First-principles data

triclinic Ag$_5$V$_2$O$_8$ (P1); r2SCAN meta-GGA; largest atomic moment 0.25 μB; magnetisation 0.00 T; lead of parallel spins over the best other order -8 meV per magnetic atom
Li5Cu2Fe5O12 (C2); r2SCAN meta-GGA; largest atomic moment 3.86 μB; magnetisation 0.16 T; lead of parallel spins over the best other order -84 meV per magnetic atom
triclinic FeO (P-1); r2SCAN meta-GGA; largest atomic moment 3.43 μB; magnetisation 0.00 T; size of the spin polarisation at Fermi level 0.00 %; lead of parallel spins over the best other order -8 meV per magnetic atom; vs experiment: FeO (Fm-3m): ordered moment 4.03 μB (for Fe, for the composition Fe₀.₉₉O, at 8 K, by neutron diffraction, on a powder)
monoclinic CuCoInO$_4$ (Cm); r2SCAN+U; largest atomic moment 2.50 μB; magnetisation 0.00 T; lead of parallel spins over the best other order -47 meV per magnetic atom
monoclinic Ti$_2$Zn$_3$Si (P2/m); r2SCAN meta-GGA; largest atomic moment 0.58 μB; magnetisation 0.00 T; size of the spin polarisation at Fermi level 0.00 %; lead of parallel spins over the best other order -10 meV per magnetic atom
monoclinic NiAu$_2$GeO$_4$ (P2/c); r2SCAN+U; largest atomic moment 1.68 μB; magnetisation 0.00 T; lead of parallel spins over the best other order -3 meV per magnetic atom
Y2Fe2Pd (I4/mmm); r2SCAN meta-GGA; largest atomic moment 2.68 μB; magnetisation 0.54 T; size of the spin polarisation at Fermi level 34 %; lead of parallel spins over the best other order 19 meV per magnetic atom
orthorhombic LuIrO$_4$ (Pnnm); HSE06 hybrid DFT; largest atomic moment 0.83 μB; magnetisation 0.00 T; lead of parallel spins over the best other order -8 meV per magnetic atom
monoclinic Lu$_7$CoW$_8$O$_{32}$ (C2); r2SCAN+U; largest atomic moment 2.61 μB; magnetisation 0.02 T; lead of parallel spins over the best other order -18 meV per magnetic atom
perovskite CaMoO$_3$; r2SCAN+U; largest atomic moment 1.02 μB; magnetisation 0.00 T; lead of parallel spins over the best other order -62 meV per magnetic atom
BiCuO3 (R3c); r2SCAN+U; largest atomic moment 0.81 μB; magnetisation 0.00 T; lead of parallel spins over the best other order -214 meV per magnetic atom
orthorhombic W$_2$O$_5$ (Cmcm); r2SCAN+U; largest atomic moment 0.31 μB; magnetisation 0.00 T; lead of parallel spins over the best other order -78 meV per magnetic atom
LaMn2N3 (Immm); r2SCAN meta-GGA; largest atomic moment 2.87 μB; magnetisation 0.00 T; size of the spin polarisation at Fermi level 0.00 %; lead of parallel spins over the best other order -218.7 meV per magnetic atom
defect chalcopyrite CoGa$_2$S$_4$; r2SCAN meta-GGA; largest atomic moment 2.34 μB; magnetisation 0.00 T; lead of parallel spins over the best other order -9 meV per magnetic atom
orthorhombic SrV$_3$O$_7$ (Pmmn); r2SCAN meta-GGA; largest atomic moment 0.70 μB; magnetisation 0.00 T; lead of parallel spins over the best other order -6 meV per magnetic atom
tetragonal Mn$_2$Fe$_3$Al$_4$ (I4/mmm); r2SCAN meta-GGA; largest atomic moment 2.93 μB; magnetisation 0.00 T; size of the spin polarisation at Fermi level 0.00 %; lead of parallel spins over the best other order -93 meV per magnetic atom
tetragonal CrBe$_{15}$Si$_{16}$As$_{32}$ (I-4); r2SCAN meta-GGA; largest atomic moment 3.25 μB; magnetisation 0.04 T; lead of parallel spins over the best other order 3 meV per magnetic atom
monoclinic Nb$_3$V$_3$O$_8$ (Cm); r2SCAN+U; largest atomic moment 2.06 μB; magnetisation 0.00 T; lead of parallel spins over the best other order -178 meV per magnetic atom
hexagonal Mg$_2$TaON$_2$ (P6$_3$/mmc); r2SCAN meta-GGA; largest atomic moment 0.27 μB; magnetisation 0.00 T; lead of parallel spins over the best other order -41 meV per magnetic atom
orthorhombic Cs$_3$OsO$_4$ (Pnma); r2SCAN meta-GGA (remark: the magnetic order is undecided); largest atomic moment 0.33 μB; magnetisation 0.00 T; lead of parallel spins over the best other order 0.0 meV per magnetic atom
MnTi₁₅C₁₃ (#160); r2SCAN meta-GGA; largest atomic moment 3.09 μB; magnetisation 0.00 T; size of the spin polarisation at Fermi level 0.00 %; lead of parallel spins over the best other order -8.5 meV per magnetic atom
tetragonal Mn$_5$ZnGa$_4$ (P4/mmm); r2SCAN meta-GGA (remark: the magnetic order is undecided); largest atomic moment 3.50 μB; magnetisation 0.28 T; size of the spin polarisation at Fermi level 16 %; lead of parallel spins over the best other order -53 meV per magnetic atom
triclinic TlNiInI$_6$ (P-1); r2SCAN+U (remark: the magnetic order is undecided); largest atomic moment 1.53 μB; magnetisation 0.06 T; lead of parallel spins over the best other order 0.0 meV per magnetic atom
Li23(O2)24 (C2/m); r2SCAN meta-GGA (remark: the magnetic order is undecided); largest atomic moment 0.46 μB; magnetisation 0.44 T
Sc3ZnTl2 (P4/mmm); r2SCAN meta-GGA (remark: the magnetic order is undecided); largest atomic moment 0.39 μB; magnetisation 0.06 T; size of the spin polarisation at Fermi level 9 %; lead of parallel spins over the best other order 0.0 meV per magnetic atom
Mn3Nb8O16 (P-1); r2SCAN meta-GGA; largest atomic moment 4.03 μB; magnetisation 0.00 T; lead of parallel spins over the best other order -23 meV per magnetic atom
Mg3RuO5 (Cc); r2SCAN meta-GGA; largest atomic moment 0.97 μB; magnetisation 0.00 T; lead of parallel spins over the best other order -38.2 meV per magnetic atom
α-Ni2P2O7 (P21/c); r2SCAN+U (remark: the magnetic order is undecided); largest atomic moment 1.74 μB; magnetisation 0.10 T; lead of parallel spins over the best other order -1 meV per magnetic atom
Co9Ge4B2 (I-42m); r2SCAN meta-GGA; largest atomic moment 0.94 μB; magnetisation 0.50 T; size of the spin polarisation at Fermi level 14 %; lead of parallel spins over the best other order 20 meV per magnetic atom
Nb4Fe5Ge3 (C2/m); r2SCAN meta-GGA; largest atomic moment 2.61 μB; magnetisation 0.00 T; size of the spin polarisation at Fermi level 0.00 %; lead of parallel spins over the best other order -13 meV per magnetic atom
triclinic Li$_7$Nb$_{12}$O$_{24}$ (P-1); r2SCAN meta-GGA (remark: the magnetic order is undecided); largest atomic moment 0.17 μB; magnetisation 0.06 T; size of the spin polarisation at Fermi level 27 %
tetragonal CeNi$_2$Sn$_2$ (P4/nmm); r2SCAN meta-GGA; largest atomic moment 0.96 μB; magnetisation 0.00 T; size of the spin polarisation at Fermi level 0.00 %; lead of parallel spins over the best other order -9 meV per magnetic atom